Computed values

Task: estimate the MACE-MPA-0 (machine-learned potential) result for NaDyS2 in R-3m.
Answer: lowest ω_opt(Γ) (< 0 if imaginary) 115.8 1/cm

Task: estimate the r²SCAN result for tetragonal YbN2H4 in I4_1/amd.
Answer: electronic density of states N(E_F) with SO coupling 0.63 per eV per atom

Q: What does r²SCAN give for monoclinic BiIn2Ba8 in C2/m?
A: The DOS at the Fermi level is 0.47 per eV per atom.

Q: What does GW (G0W0@r²SCAN) give for Ba2BiTaO6 in C2/m?
A: The calculated band gap is 3.86 eV.
In experiments on Ba2BiTaO6 (R-3), the band gap is 3.2 eV (film, 40 nm, optical absorption).

Task: estimate the r²SCAN+rVV10 result for tetragonal U2BaNa2S7 in I4/mmm.
Answer: hull distance 70 meV atom⁻¹, cohesive energy 4.86 eV atom⁻¹, ρ 4.68 g/cm³ and heat of formation with spin-orbit effects included -1.701 eV atom⁻¹

Task: estimate the r²SCAN result for triclinic AuAg3F12 in P-1.
Answer: single-crystal elastic constant C24 5.2 GPa, single-crystal elastic constant C25 -2.6 GPa, single-crystal elastic constant C26 -4.2 GPa, single-crystal elastic constant C34 11.8 GPa, single-crystal elastic constant C35 9.9 GPa and single-crystal elastic constant C36 1.6 GPa

Task: estimate the r²SCAN+rVV10 result for NH4In(C2O4)2·2H2O in P6222 (remark: without LO-TO splitting).
Answer: ω_max(Γ) 3629 1/cm

Q: What does r²SCAN+U give for monoclinic Pd4CuO5 in C2/c?
A: The ρ is 7.78 g/cm³.

Task: estimate the SevenNet-l3i5 (machine-learned potential) result for monoclinic Na5HBr3F in Cm.
Answer: lowest ω_opt(Γ) (< 0 if imaginary) -51.34 1/cm

Q: What does r²SCAN give for tetragonal Ir2La3B2N3 in I4/mmm?
A: The DOS at the Fermi level is 0.26 per eV per atom.

Q: What does r²SCAN with HSE06 band edges give for Tb_Ba in yavapaiite-type BaGeP2O8?
A: The number of unpaired non-4f electrons (q = +1) is 0.00, the number of unpaired non-4f electrons (q = 0) is 1 and the number of unpaired non-4f electrons (q = -1) is 0.00.

Q: What does r²SCAN give for tetragonal Pd5MgTe in P4/mmm?
A: The ⟨V_Bader⟩(Mg) is 5.5 Å³, the ⟨V_Bader⟩(Pd) is 18.6 Å³ and the ⟨V_Bader⟩(Te) is 20.2 Å³.

Q: What does r²SCAN give for the (10-11) surface of Y4RhZn2Al in R-3m (ending in half a plane of Al over Y)?
A: The direction-averaged surface stress (tensile positive) is 1.0 N/m.

Task: estimate the r²SCAN+U result for trigonal InCoTeO6 in P312.
Answer: ε_∞ 4.72, ionic part of the relative permittivity 5.96, refractive index (RI) 2.17, birefringence magnitude 0.238, reflectance R (hν < E_g) 0.137 and electronic polarisability 13.1 Å³ per formula unit

Task: estimate the r²SCAN result for Mo2Ge2C in P63/mmc.
Answer: V/N 14.7 Å³ per atom

Task: estimate the r²SCAN result for tetragonal Pt4Pd2Ca2P in I4/mmm.
Answer: worst-axis resistivity scaling figure of merit ρ_0 × λ 23.8 ×10⁻¹⁶ Ω m²